Simulation summary

Task: estimate the PET-OMAD-S (machine-learned potential) result for Ir2Pt [Immm].
Answer: volume 14.3 Å³ per atom

Q: What does r2SCAN+U give for EuAmZrTiO₆ [No. 216]?
A: The sunlight absorbed by an opaque piece is 81 %, the daylight through a 10 nm film is 88 % and the mean interband ε2 from 800 to 2500 nm is 5.7.

Q: What does r2SCAN give for Ca₂Si₅N₈ [No. 4]?
A: The bulk over shear modulus is 1.63, the longitudinal sound speed is 9.23 km/s, the transverse sound speed is 5.37 km/s, the mean sound speed is 5.95 km/s, the Debye temperature is 780 K and the minimum lattice thermal conductivity is 2.2 W/(m K).

Task: estimate the r2SCAN result for SrBiO₂Br [No. 63] (T/K = 300).
Answer: frequency below which heat is carried (50%) 51 cm-1 and frequency below which heat is carried (90%) 353 cm-1

Task: estimate the r2SCAN result for BaNiGa [No. 198].
Answer: permittivity at 633 nm (ε1) -0.41 and permittivity at 633 nm (ε2) 20

Q: What does r2SCAN+rVV10 give for Rb₂SnTe₅ [No. 140]?
A: The bulk modulus is 20 GPa.

Q: What does r2SCAN+rVV10 shifted to the HSE06 gap give for C₆H₁₅N₃O₉ [No. 4]?
A: The refractive index at long wavelengths is 1.60, the electronic permittivity is 2.56, the refractive index at 589 nm is 1.61, the birefringence at long wavelengths is 0.050, the birefringence at 589 nm is 0.054 and the Abbe number is 58.

Q: What does r2SCAN, from the optical spectrum give for Sr₂Zn₃Ge [No. 25] (wavelength: 633, thickness: 10)?
A: The plasma energy of the free electrons is 4.07 eV.

Task: estimate the r2SCAN with HSE06 band edges result for Cl(S) in LaCuS₂ [No. 14] (site multiplicity 4, Wyckoff letter e, coordinates 0.42 0.12 0.72) (remark: further charges may be stable).
Answer: transition level above valence band (+1/-1) 2.09 eV and transition level below conduction band (+1/-1) 0.11 eV

Experimentally, CaSnO3 (R-3) has a band gap of 4.4 eV (powder, optical absorption).
Q: What does r2SCAN0 give for ilmenite-type calcium tin oxide?
A: The calculated band gap is 5.95 eV.

Task: estimate the r2SCAN result for La3Co7Al2 [R-3m].
Answer: largest spin moment within a sphere 1.77 μB

Q: What does r2SCAN+rVV10 give for RhF4 [P21/c]?
A: The bulk over shear modulus is 1.76, the longitudinal sound speed is 3.69 km/s, the transverse sound speed is 2.10 km/s, the mean sound speed is 2.34 km/s, the Debye temperature is 304 K and the minimum lattice thermal conductivity is 0.84 W/(m K).

Task: estimate the r2SCAN result for TiVGeC [P-3m1].
Answer: formation energy -0.71 eV per atom

Task: estimate the r2SCAN result for PtCu₄Zn₃ [No. 51].
Answer: states at Fermi level with spin-orbit coupling 0.29 per eV per atom and cohesive energy with spin-orbit coupling 3.32 eV/atom

Q: What does r2SCAN give for Hf₆CrTe₂ [No. 189]?
A: The mean Bader basin volume (Hf) is 18.2 Å³, the mean Bader basin volume (Cr) is 20.0 Å³ and the mean Bader basin volume (Te) is 29.1 Å³.

Q: What does LDA give for rocksalt zinc(II) oxide [No. 225] (shear strain of +5.4% between the [110] and [001] directions)?
A: The energy relative to the unstrained cell is 7.713 meV/atom and the shear stress is 4.927 GPa.

Q: What does LDA give for chalcopyrite zinc germanium arsenide ((110) in-plane biaxial strain of +3.6%, no out-of-plane cell relaxation)?
A: The energy relative to the unstrained cell is 28.61 meV/atom and the mean in-plane stress, positive in tension is 5.470 GPa.

Q: What does r2SCAN give for YZn₃Ga [No. 107]?
A: The field gradient Vzz (Y) is 4.13 ×10²¹ V/m², the field gradient's asymmetry (Y) is 0.00, the field gradient Vzz (Ga) is 1.95 ×10²¹ V/m², the field gradient's asymmetry (Ga) is 0.00, the quadrupole coupling size (Ga) is 8.04 MHz and the highest NQR line (Ga) is 4.02 MHz.

Task: estimate the r2SCAN result for YNiPdSi₂ [No. 119].
Answer: interband ε2 (0.5 eV) 45, interband ε2 (0.75 eV) 42, interband ε2 (1 eV) 28, interband ε2 (1.25 eV) 16, interband ε2 (1.5 eV) 13 and interband ε2 (2 eV) 9.4

Q: What does r2SCAN give for KNaBa₇Al₁₂O₂₄Te [No. 160]?
A: The density is 3.43 g/cm³, the energy above competing phases is 12 meV/atom and the cohesive energy is 5.94 eV/atom.

Q: What does r2SCAN+rVV10 shifted to the HSE06 gap give for Ca₃Te₂S [No. 164]?
A: The refractive index at long wavelengths is 2.36, the electronic permittivity is 5.57, the refractive index at 589 nm is 2.51, the birefringence at long wavelengths is 0.010, the birefringence at 589 nm is 0.003 and the onset of direct absorption at 1 per μm is 3.23 eV.

Task: estimate the r2SCAN result for NdAsSe [No. 62].
Answer: electronic permittivity 13.60

Task: estimate the PBEsol result for V(Ta)× (site 1 of 2) in LuScTa₂O₈ [No. 3] (supercell of 24 atoms).
Answer: net spin moment of the cell 1 μB and largest spin moment on one atom 0.202 μB

Task: estimate the r2SCAN result for ZrSnGe [P4/nmm].
Answer: net magnetic moment 0.00 μB per atom